| crystal | space group | experiment | functional | calculated energy gap [eV] |
|---|---|---|---|---|
| rhombohedral Na3Sn2ClF6 | R-3c | band gap = 3.88 eV (UV-vis-NIR diffuse reflectance) | AM05 | 3.37 |